Calculated properties

Calculations on lithium perrhenate [P3121, #152] with r2SCAN yield a volume of 17 Å³/atom. Measurements on LiReO4 (P-1) find a volume of 14.47 Å³/atom (diffraction).